Computed values

Q: What does r²SCAN give for trigonal ZrAl3SiC4 in #156?
A: The ΔEf is -0.34 eV atom⁻¹.

Task: estimate the r²SCAN result for rhombohedral BaGaH in #166.
Answer: ΔEf -0.57 eV atom⁻¹

Q: What does PBEsol, Reuss's bound at 300 K give for SrAlSi in P-6m2?
A: The PBEsol Reuss bulk modulus KR at 300 K is 49.1 GPa.

Task: estimate the r2SCAN+rVV10 result for orthorhombic RbBr2Cl in #26.
Answer: total magnetic moment per atom 0.00 μB per atom

Task: estimate the revPBE+D3(BJ) result for zinc-blende ZnS (under 10 GPa).
Answer: electron effective mass m* 0.20 m0
Measurements on ZnS (zincblende, F-43m) at ambient pressure find an electron mass of 0.34 m_e (average mass at zone centre).

Task: estimate the r2SCAN+U result for rhombohedral Li3FeF6 in #146 (remark: the magnetic order is undecided).
Answer: total magnetic moment per atom 0.00 μB per atom

Task: estimate the HSE06@PBE result for chalcopyrite AgInTe2.
Answer: calculated electronic band gap 0.88 eV
Measurements on it find a band gap of 1.0 eV (bulk).

Q: What does r²SCAN give for tetragonal KNaMg2F6 in #107?
A: The crystal density is 3.05 g/cm³ and the atomisation energy per atom is 4.58 eV atom⁻¹.

Q: What does GGA-PBEsol give for HfRuN in P3m1?
A: The ΔEf is -0.56 eV atom⁻¹.

Q: What does r²SCAN give for CrMn in Pm-3m?
A: The ΔEf is 0.02 eV atom⁻¹.

Task: estimate the PET-MAD-S 1.6 (machine-learned potential) result for tetragonal TiWN in #129.
Answer: mean atomic volume 12.0 Å^3/atom

Q: What does r2SCAN+rVV10 give for fcc Li?
A: The mean atomic volume is 20.4 Å^3/atom.
Experiment gives Li (Fm-3m) a volume of 21.35 Å³/atom (diffraction).

Task: estimate the r²SCAN result for CaEu3Si2O8 in P-3m1.
Answer: ΔEf -3.21 eV atom⁻¹

Q: What does G₀W₀@r2SCAN give for orthorhombic LuOCl in #59?
A: The lowest direct r2SCAN+G0W0 bandgap is 7.61 eV and the Eg,dir − Eg (G0W0 on r2SCAN) is 0.31 eV.

Q: What does PET-MAD-S 1.6 (machine-learned potential) give for alpha-CaF2?
A: The mean atomic volume is 13.5 Å^3/atom.
Experiment gives it a volume of 13.58 Å³/atom (diffraction).

Q: What does r2SCAN+rVV10 give for monoclinic NbOBr2 in #5?
A: The mean atomic volume is 22.8 Å^3/atom.